Computed values

According to HSE, rhombohedral K4 Np3 S8 (space group No. 166) has a calculated smallest direct gap of 2.52 eV.

According to HSE, orthorhombic Al2 Se2 Sr1 Te2 (space group No. 66) has a calculated smallest direct gap of 3.32 eV, a calculated E_g (with SOC) of 2.83 eV and a calculated spin-orbit-corrected direct band-gap energy of 3.30 eV.

According to HSE, triclinic rhenium(VII) fluoride (ReF7) (space group No. 2) has a calculated smallest direct gap of 4.38 eV, a calculated E_g (with SOC) of 4.30 eV and a calculated spin-orbit-corrected direct band-gap energy of 4.32 eV.

At the HSE level, K2MgCrF6 (space group I4/mmm) shows a calculated smallest direct gap of 4.26 eV.

According to r²SCAN, LiAc2InS5 (space group Cmc21) has a calculated smallest direct gap of 1.89 eV and a calculated E_g (with SOC) of 1.87 eV.

At the HSE level, RbBiMgTe3 (space group P21/m) shows a calculated smallest direct gap of 2.21 eV, a calculated E_g (with SOC) of 1.19 eV and a calculated spin-orbit-corrected direct band-gap energy of 1.29 eV.

At the HSE level, monoclinic C8H16HgN6S2 (space group No. 15) shows a calculated smallest direct gap of 4.78 eV, a calculated E_g (with SOC) of 4.72 eV and a calculated spin-orbit-corrected direct band-gap energy of 4.72 eV.

At the HSE level, rhombohedral yttrium orthoscandate (YScO3) (space group No. 148) shows a calculated smallest direct gap of 6.34 eV and a calculated E_g (with SOC) of 6.20 eV. Experiment gives YScO3 (amorphous) a band gap of 6.0 eV (film).

According to GW (G₀W₀@r2SCAN), NiMoO4 (space group Cmcm) has a calculated smallest direct gap of 4.13 eV, a calculated E_g (with SOC) of 4.10 eV, a quasiparticle weight at the valence band maximum of 0.67 and a quasiparticle weight at the conduction band minimum of 0.69. In experiments on NiMoO4 (C2/m), the smallest direct gap is 2.99 eV (single crystal, 295 K, optical absorption). In experiments on NiMoO4 (monoclinic alpha-NiMoO4, C2/m), the band gap is 2.35 eV (powder, UV-Vis absorption).

At the r²SCAN level, rhombohedral K3 Na1 O6 Os1 (space group No. 167) shows a calculated smallest direct gap of 1.74 eV and a calculated E_g (with SOC) of 1.63 eV.

At the HSE level, monoclinic Au1 Br1 Cl2 K4 (space group No. 10) shows a calculated smallest direct gap of 3.73 eV, a calculated E_g (with SOC) of 3.65 eV and a calculated spin-orbit-corrected direct band-gap energy of 3.65 eV.

According to HSE, tetragonal Cr1 Ge1 O6 Pt1 (space group No. 102) has a calculated smallest direct gap of 1.57 eV and a calculated E_g (with SOC) of 1.54 eV.

At the HSE level, monoclinic Bi1 K1 (space group No. 14) shows a calculated smallest direct gap of 0.85 eV, a calculated E_g (with SOC) of 0.54 eV and a calculated spin-orbit-corrected direct band-gap energy of 0.58 eV.

At the GW (G₀W₀@r2SCAN) level, orthorhombic Al5 N3 O3 (space group No. 25) shows a calculated smallest direct gap of 6.39 eV, a quasiparticle weight at the valence band maximum of 0.78 and a quasiparticle weight at the conduction band minimum of 0.85.

At the HSE level, rhombohedral B6 Ba7 Mn1 O18 (space group No. 148) shows a calculated smallest direct gap of 3.01 eV.

At the HSE level, tetragonal Bi1 F1 Mg1 O2 (space group No. 99) shows a calculated smallest direct gap of 3.98 eV, a calculated E_g (with SOC) of 3.17 eV and a calculated spin-orbit-corrected direct band-gap energy of 3.60 eV.

According to HSE, monoclinic Br2 O2 Pb1 (space group No. 12) has a calculated smallest direct gap of 3.93 eV and a calculated E_g (with SOC) of 3.23 eV.

According to HSE, triclinic Cr3 Nb2 O16 Ti3 (space group No. 1) has a calculated smallest direct gap of 1.95 eV.

According to HSE, Tl2GeI2Cl2 (space group I4/mmm) has a calculated smallest direct gap of 1.93 eV, a calculated E_g (with SOC) of 1.87 eV and a calculated spin-orbit-corrected direct band-gap energy of 1.87 eV.

According to HSE, BaAg2SiTe2Se2 (space group C2) has a calculated smallest direct gap of 0.77 eV, a calculated E_g (with SOC) of 0.78 eV and a calculated spin-orbit-corrected direct band-gap energy of 0.78 eV.

According to r²SCAN, triclinic B1 Li1 Se3 (space group No. 2) has a calculated smallest direct gap of 1.73 eV.

At the HSE level, orthorhombic S5 Sm2 Sn1 (space group No. 55) (remark: 4f levels left out) shows a calculated smallest direct gap of 0.82 eV.

At the HSE level, orthorhombic Cs3 Se4 Ta1 (space group No. 62) shows a calculated smallest direct gap of 3.31 eV, a calculated E_g (with SOC) of 3.26 eV and a calculated spin-orbit-corrected direct band-gap energy of 3.26 eV.

According to HSE, triclinic C14H10O5 (space group No. 2) has a calculated smallest direct gap of 4.02 eV and a calculated E_g (with SOC) of 3.97 eV.